DFT results

formula & space group & system & method & remark & result & experiment \\
\hline
La3 Ni3 Zn1 & #63 & (041) slab, nonmagnetic calculation & PBEsol & - & surface energy γ 1.05 J m⁻² & - \\
rhombohedral tungsten disulfide & - & absolute temperature 300 K & r²SCAN+rVV10 & - & phonon frequency at which cumulative κ$_{lat}$ reaches 50% of the total 104 cm^-1; phonon frequency at which cumulative κ$_{lat}$ reaches 90% of the total 141 cm^-1 & - \\
amorphous SiO2 & - & Ir on Si's site & HSE06 & this method missed its lab check; a learned potential made the glass; HSE06 spreads holes too much in silica; often inside a band & standard deviation of the vertical -1 → -2 trap level above the valence band edge, taken over sites 0.51 eV & - \\
ordered Mg$_{0.2}$Zn$_{0.8}$S$_{0.6}$Te$_{0.4}$ & #160 & (11$\bar{2}$0) slab, t$_{film}$ = 4.0 Å & LDA & - & surface ionization potential (IP) 6.22 eV & - \\
Cd2 S3 Zn1 & #44 & S self-interstitial & HSE06 & - & double donor level (+/2+) above E$_{v}$ 0.35 eV; double donor level (+/2+) below E$_{c}$ 2.02 eV; donor level (0/+) above E$_{v}$ 0.46 eV; donor level (0/+) below E$_{c}$ 1.91 eV & - \\
LaCu4P3 & P4/nmm & - & r2SCAN & - & CIELAB lightness L* 76; redness (a*) 0.00; b* -3; chroma in the CIE L*a*b* colour space 3 & - \\
ordered ZnS$_{0.75}$Te$_{0.25}$ & #160 & uniaxial ε_[0001] = -4.5%, ε$_{⊥}$ = 0 & Stillinger-Weber (force field) & - & lowest Γ-point phonon frequency excluding acoustic modes (imaginary reported as negative) 60.24 cm^-1 & - \\
ordered Ga$_{0.3}$Al$_{0.7}$ & #12 & - & r2SCAN & - & modulus of rigidity (G) 21.4 GPa; tensile modulus 59.0 GPa; ν 0.38; density 4.07 g cm⁻³; inverse volume compressibility 81.2 GPa; elastic anisotropy index Aᵁ 0.34 & - \\
SrLaCuSe2S & Cmcm & - & r²SCAN + spin-orbit coupling & - & SO split-off energy 0.078 eV; spin-orbit-induced spin splitting in the valence band 0.00 meV; linear-in-k valence-band spin-splitting parameter 0.00 eV Å; spin splitting of the conduction band 0.00 meV; spin-splitting coefficient α$_{CB}$ 0.00 eV Å & - \\
Cl5 Rb1 Sn2 & #140 & p-type carriers & r²SCAN + spin-orbit coupling & - & thermoelectric power at 600 K and a carrier density of 1e+18 cm⁻³ 727 uV/K; thermoelectric power at 600 K and a carrier density of 1e+19 cm⁻³ 529 uV/K; thermoelectric power at 600 K and a carrier density of 1e+20 cm⁻³ 331 uV/K; thermoelectric power at 600 K and a carrier density of 1e+21 cm⁻³ 136 uV/K & - \\
KAgPuCl5 & C2/c & - & r²SCAN+rVV10 shifted to the HSE06 gap & - & absorption threshold for vertical transitions at α = 1 μm⁻¹ 3.52 eV; calculated offset of the absorption onset above the band gap 0.03 eV; absorption threshold for vertical transitions at α = 10 μm⁻¹ 5.98 eV; direct absorption coefficient at 589 nm 0.00 per μm; ideal solar cell efficiency for a 0.5 μm thick absorber with direct absorption only 0.9 % & - \\
ordered InSb$_{0.5}$As$_{0.5}$ & #115 & ε_[110] = -1%, uniaxial & r2SCAN & - & total energy per atom referenced to zero strain 0.334 meV/atom; stress along the uniaxial loading direction (positive for tension) -0.376 GPa & - \\
Pt1 Ru1 Sc1 Sn1 & #119 & (100) slab, t$_{film}$ = 8.6 Å & r²SCAN+SOC & - & electronic density of states near the Fermi level (within about 0.2 eV) 0.451 states/eV per atom & - \\
ordered GeTe$_{0.875}$Se$_{0.125}$ & #160 & - & r²SCAN+rVV10 & - & main component V$_{zz}$ of the EFG tensor at Se -7.73 ×10²¹ V/m²; η of the EFG at Se 0.00 & - \\
Ag1 Ca1 O4 V1 & #62 & (010) slab, O-terminated, with CaAgVO$_{2}$ beneath, from the bulk band edges & r2SCAN & - & surface EA 3.83 eV & - \\
Bi7 Ca1 O24 Ti6 & #1 & - & r2SCAN & - & bulk/shear modulus ratio 1.59; longitudinal sound velocity 4.66 km s⁻¹; S-wave velocity V$_{S}$ 2.73 km s⁻¹; average sound velocity 3.02 km s⁻¹; Debye temperature θ$_{D}$ 385 K; minimum lattice thermal conductivity κ$_{min}$ 1.0 W/m-K & - \\
Ge3Si & P-3m1 & - & HSE06 & doubtful: it includes the strain energy of another functional's geometry & enthalpy of formation 0.02 eV atom⁻¹ & - \\
C$_{20}$H$_{20}$Cu$_{5}$N$_{6}$O$_{14}$ & #2 & - & r²SCAN+rVV10 & - & absolute difference between majority- and minority-spin VBM energies 0.08 eV; energy of the other spin channel's band edge above the conduction band minimum 0.46 eV & - \\
B1 Cu1 Ir2 & #63 & - & r2SCAN & - & enthalpy of formation -0.14 eV atom⁻¹ & - \\
C12H19Cl3O3Si2 & P-1 & - & r²SCAN+rVV10 & - & enthalpy of formation -0.37 eV atom⁻¹ & - \\
calcium tungstate & #63 & - & r²SCAN0 & without LO-TO splitting & maximum zone-center phonon frequency (no LO-TO splitting) 1003 cm^-1 & CaWO4 (scheelite, I41/a): highest zone-centre phonon 912 cm⁻¹ (quoted from earlier observation) \\
Ca5 N5 Np1 & #12 & - & HSE06 & - & calculated band gap 1.73 eV & - \\
Lu1 Mn6 Se8 & #225 & uniaxial ε_[111] = +2%, ε$_{⊥}$ = 0 & PBEsol+DMFT & not the ground state & largest lasting magnetic moment of any d shell in the paramagnetic regime 4.292 μ_B; maximum instantaneous local moment of a d shell 4.354 μ_B & - \\
LiAgCu2Br4 & I-42m & - & HSE06 & - & calculated smallest direct band-gap energy E$_{g}$,dir 2.73 eV; calculated band gap with SOC 2.71 eV & - \\
N1 O2 Sr1 W1 & #1 & - & r2SCAN & - & stiffness matrix element C$_{11}$ 352 GPa; stiffness matrix element C$_{12}$ 113 GPa; stiffness matrix element C$_{13}$ 144 GPa; stiffness matrix element C$_{22}$ 380 GPa; stiffness matrix element C$_{23}$ 124 GPa; stiffness matrix element C$_{33}$ 344 GPa & - \\
Rh4IrPt5 & P-1 & - & r2SCAN & - & stiffness matrix element C$_{24}$ -15.1 GPa; stiffness matrix element C$_{25}$ 11.3 GPa; stiffness matrix element C$_{26}$ 15.0 GPa; stiffness matrix element C$_{34}$ 11.4 GPa; stiffness matrix element C$_{35}$ -22.2 GPa; stiffness matrix element C$_{36}$ 3.3 GPa & - \\
Al2 Br8 V1 & #15 & - & r²SCAN+U+rVV10 & - & average electron effective mass 11.00 m_0 & - \\
Co3 Ni1 Si6 Ta2 & #160 & under 6 GPa & r2SCAN & - & electronic density of states near the Fermi level (within about 0.4 eV) 0.323 states/eV per atom & - \\
magnesium dimolybdate & #14 & (11$\bar{2}$) slab, terminated by O (out of 3 O), with O (out of MoO$_{2}$), half a layer of O, O, MoO (out of MoO$_{2}$), MoO, 2 O (out of 3 O) and MgO beneath, from the bulk band edges & r2SCAN & - & surface EA 5.18 eV & - \\
C$_{3}$H$_{6}$LiO$_{7}$P & #2 & - & r²SCAN+rVV10 & - & O 2p electron count per atom (filled states) 4.9; occupied O 2p band centre relative to the VBM -3.54 eV & - \\
ordered BeSnAs$_{1.5}$P$_{0.5}$ & #5 & Be vacancy defect, under the most favorable growth conditions for the defect & r²SCAN with HSE06 band edges & further charges may be stable & formation energy (charge +2, Fermi level at VBM) 1.43 eV; formation energy (charge +1, Fermi level at VBM) 1.77 eV; formation energy (charge 0, Fermi level at VBM) 2.21 eV; formation energy (charge -1, Fermi level at VBM) 2.74 eV; formation energy (charge -2, Fermi level at VBM) 3.09 eV & - \\
Ba$_{2}$HfS$_{4}$(001) (I4/mmm) covered by KI(100) (Fm$\bar{3}$m) & - & - & r²SCAN+rVV10 & - & ideal work of separation (W$_{sep}$) 0.558 J m⁻²; shortest distance across the interface 3.08 Å; interface dipole potential step ΔV -0.144 eV & - \\